Calculated properties

DD-RSH-CAM run on BiSiTe3 (P-31m) finished: calculated fundamental gap at the DD-RSH-CAM level = 0.95 eV [measured: BiSiTe3 (R-3): band gap = 0.25 eV (infrared absorption edge)]